First-principles data

Calculations on Ba2GdInSe5 [Cmc21] with AM05 yield a volume per atom of 29.7 Å3/atom. Experimentally, it has a volume of 29.57 Å³/atom (153 K, diffraction).
With r2SCAN meta-GGA, we obtain for tetragonal MgZn2Zr [#123] a bare intraband plasma frequency ħω_p of 5.02 eV, a minimum Drude plasma frequency over polarization directions of 3.74 eV, a lowest plasmon excitation energy of 14.56 eV, a solar absorptance of an opaque sample of 46 %, a fraction of daylight transmitted by a 10-nm-thick film of 31 % and a width of the energy range where the principal components of Re ε differ in sign of 0.00 eV.
Calculations on monoclinic MnZn5 [#8] with r2SCAN meta-GGA yield a Mn 3d orbital occupancy per atom of 5.8, a centre of gravity of the occupied Mn 3d states with respect to the Fermi energy of -2.87 eV, a Zn 3d orbital occupancy per atom of 10 and a centre of gravity of the occupied Zn 3d states with respect to the Fermi energy of -7.91 eV.
With DFT (PBEsol), we obtain for orthorhombic B2RuV2 [#59] a net magnetization of 0.00 μB/atom.
Calculations on tetragonal IrRhScSi2 [#119] with r2SCAN meta-GGA yield an electron–phonon coupling constant λ of 0.35, a relative contribution of the three lowest phonon branches to λ of 32 %, a superconducting critical temperature Tc of 0.11 K, an anisotropic Tc of 0.17 K, a McMillan Tc of 0.12 K and a Tc (Allen-Dynes) of 0.12 K.
With r2SCAN+rVV10, we obtain for orthorhombic Te3Y2 [#70] a C11 of 56.8 GPa, a C12 of 15.9 GPa, a C13 of 25.3 GPa, a C22 of 83.5 GPa, a C23 of 12.9 GPa and a C33 of 71.2 GPa.
Calculations on cubic AlMgNbRu [#216] with DFT (PBEsol) yield a formation energy per atom of -0.30 eV per atom.
Calculations on rhombohedral B2F8RbTl [#166] with r2SCAN+SOC yield a valence-band spin-splitting energy of 0.00 meV, a valence-band spin-splitting constant of 0.00 eV Å, a CB spin splitting of 0.00 meV and a spin-splitting coefficient αCB of 0.00 eV Å.
Calculations on Ca3CoScO6 [R-3c] with r2SCAN+U yield a mean phonon frequency ⟨ω⟩ for Ca atoms of 226 cm⁻¹, a mean phonon frequency ⟨ω⟩ for Co atoms of 346 cm⁻¹, a mean phonon frequency ⟨ω⟩ for Sc atoms of 317 cm⁻¹ and a mean phonon frequency ⟨ω⟩ for O atoms of 423 cm⁻¹.
Calculations on CrB-type BNi with r2SCAN meta-GGA yield a per cent change in a-axis length for a unit-cell volume change of 1 per cent of 0.46, a Δb/b (%) per 1% ΔV/V of 0.24 and a Δc/c (%) per 1% ΔV/V of 0.31.
With r2SCAN+rVV10, we obtain for orthorhombic ordered RbI0.25Br0.75 [#65] a formation energy relative to the convex hull of 10 meV atom⁻¹, an E_coh of 3.06 eV per atom, a density of 3.48 g/cc and a formation energy per atom including spin-orbit coupling of -1.901 eV per atom.
Calculations on monoclinic AuMoTa [#11] with r2SCAN meta-GGA yield a plasma frequency ωp of 3.03 eV, an rms band velocity at the Fermi level of 3.01 ×10⁵ m/s, a resistivity–mean free path product (ρλ) of 17.6 ×10⁻¹⁶ Ω m², a minimum plasma energy ħω_p of 2.57 eV, a maximum plasma frequency of 3.32 eV and a ρλ product along the best axis of 15.0 ×10⁻¹⁶ Ω m².
With EAM (force field), we obtain for Pt6AgAu [P4/mmm] (+3% biaxial strain in the (001) plane) a volume per atom of 15.5 Å3/atom.
With r2SCAN+rVV10 and r2SCAN, we obtain for orthorhombic AuTe2Y [#46] a maximum longitudinal piezoelectric coefficient e33* of 0.25 C/m2, a largest longitudinal piezoelectric charge coefficient of 2.7 pC/N, a largest shear component of the piezoelectric strain tensor of 6.5 pC/N, an abs(dh) of 3.9 pC/N, a maximum g33 over all directions of 11.2 mV m/N and a maximum thickness-mode electromechanical coupling coefficient k_t² of 0.4 %.
Calculations on orthorhombic FO2Ru [#52] (absolute temperature 300 K) with r2SCAN meta-GGA yield a grain-interior phonon thermal conductivity parallel to a at 100 nm grain size of 9.8 W m⁻¹ K⁻¹, a b-axis lattice thermal conductivity of a single 100 nm grain of 4.5 W m⁻¹ K⁻¹ and a lattice thermal conductivity along the c axis within a single 100 nm grain of 4.5 W m⁻¹ K⁻¹.
With r2SCAN+rVV10, we obtain for Rb3Sc3HfSe8 [R-3m] (at 300 K) a grain-interior phonon thermal conductivity parallel to a at 100 nm grain size of 1.6 W m⁻¹ K⁻¹, a b-axis lattice thermal conductivity of a single 100 nm grain of 1.6 W m⁻¹ K⁻¹ and a lattice thermal conductivity along the c axis within a single 100 nm grain of 0.91 W m⁻¹ K⁻¹.